Computed values

Q: What does r2SCAN+rVV10 give for CsRb2LiBr4 (cesium rubidium lithium bromide) (Cmcm, orthorhombic)?
A: The electron effective mass is 0.40 m₀.

Task: estimate the r2SCAN result for La2Mg4RhCu (Amm2) (remark: metallic, and in good metals electrons carry most of the heat).
Answer: Pugh ratio (K/G) 2.13, longitudinal wave speed cL 4.15 km/s, vt 2.23 km/s, mean sound velocity vm 2.49 km/s, Debye temperature 260 K and minimal lattice thermal conductivity (k_min) 0.59 W/m·K

Q: What does r2SCAN give for D022 hafnium trialuminide (I4/mmm, tetragonal)?
A: The Im ε_inter at ħω = 3 eV is 32 and the Im ε_inter at ħω = 5 eV is 12.

Q: What does r2SCAN give for a self-localized electron in niobium(IV) oxide (P21/c, monoclinic) (remark: no self-trapped carrier was found)?
A: The self-trapping energy EST is 0.00 eV.

Q: What does r2SCAN give for Ca4Al2Si2O11 (C2, monoclinic)?
A: The Raman shift Δν̃ of the most intense peak is 919 cm-1, the Raman peak area percent (strongest line) is 32, the Raman scattering efficiency of the most intense mode is 24 ×10⁻⁹ per cm per sr, the total Raman scattering efficiency is 74 ×10⁻⁹ per cm per sr and the orientationally averaged clamped-ion permittivity is 3.21.

Q: What does r2SCAN give for Ag2CdO4 (silver cadmium oxide) (I41/a, tetragonal)?
A: The theoretical band gap Eg is 1.11 eV.

Q: What does r2SCAN give for Tb2S3 (Pnma)?
A: The lattice vibrational free energy at 50 K is 34 meV/atom, the lattice vibrational free energy at 100 K is 31 meV/atom, the lattice vibrational free energy at 200 K is 13 meV/atom, the lattice vibrational free energy at 298 K is -15 meV/atom, the lattice vibrational free energy at 600 K is -143 meV/atom and the lattice vibrational free energy at 1000 K is -373 meV/atom.

Task: estimate the r2SCAN+rVV10 result for KBaVS4 (P21/m).
Answer: electron effective mass mn* (density of states) 2.5 m₀, conduction-band effective DOS at 300 K 1e+20 per cm³, CB1–CB2 separation 0.13 eV, hole mass 1.5 m₀, density of states effective mass of holes 3.5 m₀ and effective density of states in the valence band at 300 K 1.7e+20 per cm³

Q: What does r2SCAN give for HfZrN2IBr (P21/m, monoclinic)?
A: The E_form is -1.78 eV atom⁻¹.

Task: estimate the r2SCAN result for Pt3Cd (Cmmm).
Answer: real part of the dielectric constant at a wavelength of 633 nm -12 and ε2 at 633 nm 19

Q: What does r2SCAN give for Cu2ZnInSe4 (copper zinc indium selenide) (I-42m, tetragonal)?
A: The mean Bader effective charge QB of Cu is 0.48 e, the mean Bader effective charge QB of Zn is 0.80 e, the mean Bader effective charge QB of In is 1.12 e and the mean Bader effective charge QB of Se is -0.72 e.

In the lab, ScGa (Cmcm) shows a volume of 19.98 Å³/atom (diffraction).
Q: What does r2SCAN give for the Sc-Ga compound ScGa (P21/m, monoclinic)?
A: The volume is 19.9 Å³/atom.

Task: estimate the r2SCAN result for BaPtIn4 (Pmma).
Answer: Im ε_inter at ħω = 0.5 eV 26, Im ε_inter at ħω = 0.75 eV 36, Im ε_inter at ħω = 1 eV 44, Im ε_inter at ħω = 1.25 eV 43, Im ε_inter at ħω = 1.5 eV 36 and Im ε_inter at ħω = 2 eV 25

Task: estimate the HSE06 result for the Sc-Pt-Ag compound Sc4PtAg3 (P4/mmm, tetragonal).
Answer: bulk modulus K 95 GPa

Q: What does WC give for Zr3Ta3Al2C4 (zirconium tantalum aluminum carbide) (P3m1, trigonal)?
A: The near-Fermi-level density of states (DOS, window half-width ≈ 0.4 eV) is 0.320 states/eV per atom.

Q: What does r2SCAN give for the Zr-Ru-In compound Zr3Ru4In (R-3m, rhombohedral)?
A: The elastic constant C11 is 307 GPa, the elastic constant C12 is 130 GPa, the elastic constant C13 is 140 GPa, the elastic constant C33 is 302 GPa, the elastic constant C44 is 96.2 GPa and the elastic constant C14 is 11.0 GPa.

Task: estimate the r2SCAN+U+rVV10 result for SrV2O5 (strontium vanadium oxide) (Pmmn, orthorhombic).
Answer: shear elastic modulus 46 GPa and modulus of elasticity in tension 113 GPa

Task: estimate the r2SCAN result for TlCuZrSe3 (thallium copper zirconium selenide) (Cmcm, orthorhombic).
Answer: Tl 6s electron count per atom (filled states) 1.9, centre of gravity of the occupied Tl 6s states with respect to the top of the valence band -5.13 eV, Tl 6p electron count per atom (filled states) 0.9, Cu 3d electron count per atom (filled states) 9.7, centre of gravity of the occupied Cu 3d states with respect to the top of the valence band -2.51 eV and Zr 4d electron count per atom (filled states) 2.7

Task: estimate the r2SCAN+U result for VWO4 (vanadium tungsten oxide) (C2/m, monoclinic).
Answer: theoretical band gap Eg 1.55 eV

Task: estimate the r2SCAN result for the Cr-Mn-Ga compound CrMn4Ga (C2/m, monoclinic).
Answer: Ga quadrupolar coupling magnitude 12.8 MHz and max. NQR freq. (Ga) 6.48 MHz

Q: What does r2SCAN+U give for Cs3K2NpF9 (cesium potassium neptunium fluoride) (P-3m1, trigonal)?
A: The Vzz(K) is -0.49 ×10²¹ V/m², the quadrupole asymmetry parameter for potassium is 0.00, the K quadrupolar coupling magnitude is 0.710 MHz and the max. NQR freq. (K) is 0.355 MHz.

Q: What does r2SCAN give for the Y-Mg-Ni compound YMg3Ni (P21/m, monoclinic)?
A: The ωp is 3.39 eV, the root mean square (RMS) electron velocity on the Fermi surface is 4.77 ×10⁵ m/s, the ρ0λ product is 21.9 ×10⁻¹⁶ Ω m², the lowest free-carrier plasma energy is 2.88 eV, the plasma frequency along the direction where it is highest is 3.97 eV and the ρ0λ along the best axis is 16.8 ×10⁻¹⁶ Ω m².

Q: What does r2SCAN+rVV10 with HSE06 band edges give for a cubic BeSe(110)/monoclinic ScAl3N4(010) [wurtzite (11-20)] junction?
A: The ΔEv (BeSe relative to ScAl3N4) is 1.35 eV and the ΔEc (BeSe relative to ScAl3N4) is -0.359 eV.

Q: What does r2SCAN give for the N–B complex (N_C–B_C) in 4H-carborundum?
A: The E(+/0) - E_VBM is -0.03 eV.